Tables give the first ionization potential of lutetium (Lu) as 524 kJ/mol. What is the first ionization potential of hafnium (Hf)? It is 659 kJ/mol. The first ionization potential of tantalum (Ta) is 728 kJ/mol. Tables give the first ionization potential of tungsten (W) as 759 kJ/mol.